Calculated properties

WC run on L12 VPt3, under uniaxial strain of +3% in the [001] direction, other dimensions fixed finished: net magnetic moment = 0.32 μB per atom [expt.: unstrained VPt3 (Pm-3m): saturation moment per atom = 0.025 μB (4.2 K, high-field magnetization to 150 kOe)]
DFT (r2SCAN) run on ScPdGa2 [Cmcm], (010) surface, ending in Pd over 2 Ga finished: surface energy = 1.31 J/m²
DFT (r2SCAN) run on Rb2KZnF6 [I4/m] finished: field gradient Vzz (Rb) = -0.91 ×10²¹ V/m², field gradient's asymmetry (Rb) = 0.00, quadrupole coupling size (Rb) = 2.95 MHz, highest NQR line (Rb) = 1.47 MHz, field gradient Vzz (K) = -0.34 ×10²¹ V/m², field gradient's asymmetry (K) = 0.00
DFT-PBEsol run on C4 Si1 Ti2 V1 [P3m1], lattice fixed to that of WTi2SiC4 finished: lowest optical phonon at the zone centre (negative if imaginary) = 81.46 cm⁻¹
r2SCAN+rVV10 run on Nb(O2)F5 [Imm2] finished: electrons per atom (filled shells, Nb 4d) = 2.2, band centre from the valence band top (filled shells, Nb 4d) = -5.96 eV, electrons per atom (filled shells, O 2p) = 3.7, band centre from the valence band top (filled shells, O 2p) = -4.47 eV, electrons per atom (filled shells, F 2p) = 5.4, band centre from the valence band top (filled shells, F 2p) = -4.55 eV
HISS run on In2Al2As3Sb [R3m] finished: volume = 26.7 Å³ per atom
hybrid DFT (HSE06) run on Ac2CuAlO6 [P4/mmm] finished: calculated band gap = 1.94 eV
r2SCAN+U run on Co3 O14 P4 Pb1 [P2_1/c] finished: net magnetic moment = 0.00 μB per atom
DFT (r2SCAN) run on Ag4 Te4 Ti1 [I-42m], (110) plane strained biaxially by -3% finished: lowest optical phonon at the zone centre (negative if imaginary) = 24.37 cm⁻¹, mean electronic relative permittivity = 9.626, long-wavelength refractive index (mean over directions) = 3.103
r2SCAN with HSE06 band edges run on Hf2 N2 O1 [P1], point defect Hf_i (remark: further charges may be stable) finished: zero phonon line (hole capture at charge +3) = 1.66 eV, relaxation energy (hole capture at charge +3) = 0.60 eV, mean phonon energy (hole capture at charge +3) = 57 meV, lower bound on the Huang Rhys factor (hole capture at charge +3) = 10.5, classical barrier to nonradiative capture (hole capture at charge +3) = 0.48 eV, emission peak if radiative (hole capture at charge +3) = 1.07 eV
r2SCAN+U run on iron orthotitanate [C2/c] finished: energy above hull = 9 meV/atom, density = 4.74 g/cm³ [expt.: Fe2TiO4 (ulvöspinel, Fd-3m): density = 4.78 g/cm³]
DFT (r2SCAN) run on Co2 Ga1 Ni2 [R-3m] (remark: metallic, and in good metals electrons carry most of the heat) finished: bulk over shear modulus = 2.82, longitudinal sound speed = 5.55 km/s, transverse sound speed = 2.73 km/s, mean sound speed = 3.06 km/s, Debye temperature = 406 K, minimum lattice thermal conductivity = 1.2 W/(m K)
hybrid DFT (HSE06) run on Fe17O18 [P-1] finished: calculated band gap = 1.92 eV
DFT-PBEsol run on Co1 Cu1 Pt4 Ru2 [P4/mmm], (001) plane strained biaxially by -1% finished: density of states within about 0.2 eV of the Fermi level = 1.144 states/eV per atom, spin polarisation near the Fermi level = -6.26 %, largest spin moment on one atom = 1.819 μB, magnetocrystalline anisotropy per volume (positive for an easy axis) = -1.770 MJ/m³, orbital moment of the most magnetic element = 0.041 μB, energy relative to the unstrained cell = 3.581 meV/atom
BEEF-vdW run on ZnGaSnBi3 [Imm2] finished: formation energy = 0.06 eV per atom
hybrid DFT (HSE06) run on Al6 As1 In1 P6 [R3m] finished: lowest optical phonon at the zone centre (negative if imaginary) = 44.21 cm⁻¹
DFT (r2SCAN) run on Ag2 O12 Sr1 V4 [P4/nbm], point defect Vac_O⁰, 16n position, fractional coordinates 0.05, 0.18, 0.27, O-rich chemical potential finished: unrelaxed formation energy = 5.00 eV, change of net moment = 0.0 μB
DFT (r2SCAN) run on TiIrZn2 [Pmmn], 193Ir Mössbauer spectrum finished: isomer shift against Ir metal (Ir) = 0.81 mm/s
r2SCAN+rVV10 with HSE06 band edges run on Ag1 In3 P2 Te2 [P-4m2], point defect H_i, growth conditions giving the lowest defect formation energy finished: formation energy with Fermi level in mid gap = 1.53 eV
r2SCAN+rVV10 run on Ce2 K3 Se6 Y1 [C2/m] finished: mean electron effective mass = 9.80 electron masses
DFT (r2SCAN) run on C6 Si5 Ti1 [R3] finished: lowest optical phonon at the zone centre (negative if imaginary) = 214.6 cm⁻¹, mean electronic relative permittivity = 8.268, long-wavelength refractive index (mean over directions) = 2.875, birefringence (extraordinary less ordinary index) = 0.079
DFT (r2SCAN) run on B4 La1 W1 [Pbam] finished: energy above hull = 34 meV/atom, cohesive energy = 6.60 eV/atom, density = 8.74 g/cm³, formation energy with spin-orbit coupling = -0.479 eV/atom
r2SCAN+rVV10 with HSE06 band edges run on Ba2 Bi2 Mg1 [Cmc2_1], vanadium-on-magnesium substitution finished: unpaired electrons (charge +1) = 2, unpaired electrons (charge 0) = 3, unpaired electrons (charge -1) = 4
hybrid DFT (HSE06) run on Ir1 Pt1 Ru1 Ti1 [Pmmm] finished: calculated band gap = 0.00 eV